{"compound": "orthorhombic Ir2VTi", "space_group": "No. 63", "method": "r²SCAN", "calculated band gap [eV]": 0.0}
{"compound": "δ′-niobium mononitride", "space_group": "No. 194", "system": "+1.5% uniaxial deformation along [11-20]", "method": "HISS+SOC", "calculated band gap [eV]": 0.0, "expt.": "unstrained NbN (Fm-3m): band gap = 0 eV (a metal, no gap)"}
{"compound": "BeZn2Se3", "space_group": "P3m1", "system": "at 1 GPa", "method": "GW (G0W0 from HSE06)", "calculated band gap [eV]": 3.6}
{"compound": "triclinic Ta2BiInO8", "space_group": "No. 2", "system": "+1.6% biaxial strain parallel to (001)", "method": "PBEsol", "calculated band gap [eV]": 3.0}
{"compound": "tetragonal MnCuSr2O3S", "space_group": "No. 129", "method": "HSE06", "calculated band gap [eV]": 0.3}
{"compound": "hexagonal Zn3Cu3Ni2", "space_group": "No. 189", "method": "r²SCAN", "calculated band gap [eV]": 0.0}
{"compound": "monoclinic GaAg5Te6", "space_group": "No. 12", "method": "HSE06", "calculated band gap [eV]": 0.0}
{"compound": "orthorhombic CoB (cobalt monoboride)", "space_group": "No. 62", "method": "AM05", "calculated band gap [eV]": 0.0, "expt.": "band gap = 0 eV (a metal, no gap)"}
{"compound": "rhombohedral MgSe (magnesium selenide)", "space_group": "No. 160", "system": "+2% uniaxial deformation along [1-100]", "method": "PBEsol+D3(BJ)", "calculated band gap [eV]": 2.6, "expt.": "unstrained MgSe (zincblende, F-43m): band gap = 4.0 eV"}
{"compound": "monoclinic Nb4Zr3N8", "space_group": "No. 8", "method": "HSE06", "calculated band gap [eV]": 0.0}
{"compound": "rhombohedral CrVW3N5", "space_group": "No. 160", "system": "at 3 GPa", "method": "HSE06", "remark": "not the ground state", "calculated band gap [eV]": 0.0}
{"compound": "monoclinic Ag2Te2Se", "space_group": "No. 12", "method": "HSE06", "calculated band gap [eV]": 0.0}